| compound | symmetry | case | experimental value | method | remark | result |
|---|---|---|---|---|---|---|
| Sr3Cu2Al7 | R-3m | - | - | r2SCAN | - | hyperbolic window width 0.00 eV; mean interband ε″ (800–2500 nm) 39 |
| ordered BaTe0.5Se0.5 | R-3m | - | - | r²SCAN+rVV10 | - | dNN(Ba–Se) 3.34 Å; dNN(Ba–Te) 3.47 Å |
| Pb4Zr3TiO12 | I4mm | - | - | r2SCAN | - | energy separation between the two highest valence bands 0.00 eV |
| ordered Ba1.5Ca0.5SnO3 | P-3m1 | - | - | r2SCAN | has imaginary modes | lowest phonon frequency ω_min (imaginary shown as negative) -105 1/cm; highest lattice vibrational frequency 682 1/cm |
| luzonite-type In3GaAs4 | P-43m | holes | - | r²SCAN + spin-orbit coupling | The undoped crystal's own electrons and holes change the coefficient by 10 μV/K or more up to 10¹⁸ per cm³ at 300 K, up to 10¹⁹ at 600 K and up to 10¹⁹ at 900 K, and the second set's often at heavier doping and lower temperature too. Those values, of which some even have their sign reversed, hang on the gap, and on giving electrons and holes the same relaxation time. r2SCAN usually makes a gap too narrow. HSE06 gives these bands a gap of 0.48 eV | max. power factor/τ (Seebeck magnitude ≥ 100 μV/K, T = 300 K) 6.2 ×10¹⁰ W/(m K² s); max. power factor/τ (Seebeck magnitude ≥ 100 μV/K, T = 600 K) 28 ×10¹⁰ W/(m K² s) |
| cubic BaSnO3 | - | V_O defect | - | HSE06 | further charges may be stable | (2+/+) charge transition level above the VBM 2.41 eV; (2+/+) charge transition level below the CBM 0.10 eV; (+/0) charge transition level above the VBM 2.51 eV; (+/0) charge transition level below the CBM 0.01 eV |
| α-SnSe | Pnma | - | bulk modulus 31 GPa (isothermal) | r²SCAN+rVV10 | - | bulk elastic modulus 30 GPa |
| Bi4SnSe7 | P-3m1 | - | - | r²SCAN+rVV10 | - | Bi phonon band center 73 1/cm; Sn phonon band center 80 1/cm; Se phonon band center 119 1/cm |
| TiPt7Si2 | I4/mmm | - | - | r2SCAN | - | interband imaginary permittivity ε″ at 3 eV 20; interband imaginary permittivity ε″ at 5 eV 7.8 |
| InPS4 | I-4 | As_S defect, in the growth that favours it most | - | r²SCAN with HSE06 band edges | - | defect formation energy with EF halfway between the VBM and CBM 1.84 eV |
| ordered ScHf0.5Zr0.5N2 | P2/m | - | - | r2SCAN | - | reflectivity (450 nm) 6 %; reflectivity (550 nm) 71 %; reflectivity (633 nm) 87 %; reflectivity (650 nm) 88 % |
| half-Heusler ScPtSb | F-43m | conduction electrons | - | HSE06 + spin-orbit coupling | - | maximum S²σ/τ at 300 K 20 ×10¹⁰ W/(m K² s); maximum S²σ/τ at 600 K 55 ×10¹⁰ W/(m K² s); maximum S²σ/τ at 900 K 94 ×10¹⁰ W/(m K² s) |
| Y2NiIn | P4/mmm | - | - | HSE06 | - | calculated band gap Eg 0.00 eV |
| NaCuO2 | C2/m | temperature: 300, mass of: Na, mass: 39.1 | - | Boltzmann equation in r²SCAN+U, with Na's mass set to 39.1 | - | average lattice thermal conductivity at 300 K (BTE, r2SCAN+U) with the atomic mass of one element changed 15.37 W m-1 K-1; maximum directional κ_lat at T = 300 K from the phonon BTE with r²SCAN+U force constants and an artificial mass for one element 32.12 W m-1 K-1; lattice thermal conductivity along the least conductive direction at 300 K (BTE, r2SCAN+U, atomic mass of one element modified) 4.70 W m-1 K-1; ratio of highest to lowest directional lattice thermal conductivity at 300 K from the Boltzmann transport equation with r2SCAN+U and a modified atomic mass for one element 6.84; average isotopically pure lattice thermal conductivity at 300 K (BTE, r2SCAN+U, atomic mass of one element modified) 15.49 W m-1 K-1; r2SCAN+U BTE mode-averaged phonon linewidth normalized by frequency at 300 K with mass substitution on one element 1.90 % |
| SrSnS3 | Cmcm | - | - | HISS | - | calculated largest spacing between adjacent energy levels near the Fermi level 1.505 eV; calculated electronic gap between occupied and empty levels 1.505 eV |
| MgBeSe2 | Cm | at 600 K | - | r2SCAN | - | phonon thermal conductivity 8.0 W m-1 K-1; κL (isotopically pure) 8.3 W m-1 K-1; lattice thermal conductivity including grain-boundary scattering (100 nm grains) 5.2 W m-1 K-1; phononic thermal diffusivity 4.3 mm²/s; constant-volume heat capacity 1.87 MJ/(m³ K); mode-heat-capacity-weighted average anharmonic linewidth as a percentage of frequency 2.0 |
| Mn2TiSi | P4/mmm | - | - | r2SCAN | - | optical dielectric constant (real part, 633 nm) 7.1; ε2 at 633 nm 24 |
| PbP7 | P21/c | - | - | r2SCAN | - | dNN(P–P) 2.19 Å; dNN(Pb–P) 2.84 Å |
| ordered BaGe0.5Si1.5O5 | P21 | - | - | r2SCAN | signs depend on the cell's orientation | piezoelectric coefficient d14 0.2 pC/N; piezoelectric coefficient d16 0.8 pC/N; piezoelectric coefficient d21 0.4 pC/N; piezoelectric coefficient d22 -0.5 pC/N; piezoelectric coefficient d23 -0.1 pC/N; piezoelectric coefficient d25 1.0 pC/N |
| Ca2NbO3N | Cmc21 | p-type conduction | - | r²SCAN + spin-orbit coupling | The holes are so heavy that they may hop rather than move in bands, which the calculation assumes | Seebeck coefficient α for a doping density of 1e+18/cm³ at 600 K 859 μV K⁻¹; Seebeck coefficient α for a doping density of 1e+19/cm³ at 600 K 661 μV K⁻¹; Seebeck coefficient α for a doping density of 1e+20/cm³ at 600 K 463 μV K⁻¹; Seebeck coefficient α for a doping density of 1e+21/cm³ at 600 K 266 μV K⁻¹ |
| Sc2HfIr3Ge3 | Amm2 | - | - | r2SCAN | - | calculated band gap with SOC 0.00 eV |
| MoSn5 | I4/mcm | neutral V_Mo defect, 24-atom cell | - | HISS | - | DOS near EF (about ±0.4 eV) 0.372 states/eV per atom |
| beta-Si3N4 | P63/m | C_N–Al_Si complex | - | r2SCAN | - | binding energy (Al_Si⁰ + C_N⁺ ⇌ (Al_Si–C_N)⁺, isolated defects minus complex) -0.11 eV; binding energy (Al_Si⁻ + C_N⁺ ⇌ (Al_Si–C_N)⁰, isolated defects minus complex) 0.35 eV; binding energy (Al_Si⁻ + C_N⁰ ⇌ (Al_Si–C_N)⁻, isolated defects minus complex) -0.47 eV; binding energy (Al_Si⁻ + C_N⁻ ⇌ (Al_Si–C_N)²⁻, isolated defects minus complex) -1.37 eV |
| Fe2MnSb | Fm-3m | - | - | r2SCAN | - | Fe-projected spin moment magnitude from a calculation with spin-orbit coupling 2.17 μB; Mn-projected spin moment magnitude from a calculation with spin-orbit coupling 3.43 μB |